Simulation summary

VSbO4 (P21/c) was studied in r2SCAN+rVV10, where its average volume per atom equals 15 A^3/atom.
ZnTi5 (P-6m2) was studied in r2SCAN meta-GGA, where its average volume per atom equals 17 A^3/atom.
Within r2SCAN meta-GGA, Mn2Co4AlSi (R-3m) is found to have an average volume per atom of 11 A^3/atom.
Within r2SCAN+rVV10, orthorhombic PbSnS2 (Pmc21, No. 26) is found to have an average volume per atom of 25 A^3/atom.
Within r2SCAN meta-GGA, Ag6VF12 (R-3) is found to have an average volume per atom of 15 A^3/atom.
anatase TiO2 was studied in rigid-ion Morse (force field), where its average volume per atom equals 11 A^3/atom. Measurements on TiO2 (I41/amd) find a volume of 12.01 Å³/atom (diffraction).
Within r2SCAN meta-GGA, tetragonal Mg2PdIn (P4/mmm, No. 123) is found to have an average volume per atom of 19 A^3/atom.
anti-ReO3 Cu3N was studied in r2SCAN meta-GGA, where its average volume per atom equals 14 A^3/atom. When it is measured, the volume is 13.87 Å³/atom (diffraction).
monoclinic Ge9O3N10 (P21/m, No. 11) was studied in r2SCAN meta-GGA, where its average volume per atom equals 15 A^3/atom.
Within r2SCAN+U, monoclinic FePO4 (P21/c) is found to have an average volume per atom of 14 A^3/atom. In experiments on it, the volume is 13.69 Å³/atom (295 K, diffraction).
Within EAM (force field), orthorhombic PtCu3 (Pmmm, No. 47) (remark: doubtful: it relaxed to a cell whose proportions differ from the given one's by over 8%) is found to have an average volume per atom of 12 A^3/atom.
Within r2SCAN+U, monoclinic NiMn(PO4)2 (P21/m, No. 11) is found to have an average volume per atom of 11 A^3/atom.
AgGaCl5 (C2/c) was studied in r2SCAN+rVV10, where its average volume per atom equals 27 A^3/atom.
rhombohedral Na4Mn3NbS8 (R-3m, No. 166) was studied in r2SCAN meta-GGA, where its average volume per atom equals 19 A^3/atom.
Within r2SCAN meta-GGA, BaAu2 (I41/amd) is found to have an average volume per atom of 29 A^3/atom. Experiment gives BaAu2 (P6/mmm) a volume of 27.44 Å³/atom (diffraction).
Within MACE-MPA-0 (machine-learned potential), tetragonal Ti4CoPd (P4/mmm, No. 123) is found to have an average volume per atom of 15 A^3/atom.
Within r2SCAN meta-GGA, tetragonal Nb2In5 (P4/mbm, No. 127) is found to have an average volume per atom of 22 A^3/atom.
monoclinic Nd2MgSnO6 (P21/c, No. 14) was studied in HSE06 hybrid DFT, where its average volume per atom equals 13 A^3/atom.
Within r2SCAN meta-GGA, tetragonal Zr2Rh5InB2 (P4/mbm, No. 127) is found to have an average volume per atom of 14 A^3/atom.
antiperovskite Co3CuN was studied in r2SCAN meta-GGA, where its average volume per atom equals 10 A^3/atom.
Within vdW-DF2, orthorhombic Sr2CoIrIn4 (Amm2, No. 38) (remark: doubtful: it relaxed to a cell whose proportions differ from the given one's by over 8%) is found to have an average volume per atom of 26 A^3/atom.
orthorhombic RbKP3 (Fmmm, No. 69) was studied in r2SCAN+rVV10, where its average volume per atom equals 30 A^3/atom.
A15 V3Au was studied in AM05, where its average volume per atom equals 14 A^3/atom. In experiments on V3Au (Pm-3m), the volume is 15.57 Å³/atom (diffraction).
Within GGA-PBEsol, orthorhombic SnTe (Pnma, No. 62) is found to have an average volume per atom of 30 A^3/atom. In experiments on SnTe (Fm-3m), the volume is 31.45 Å³/atom (diffraction).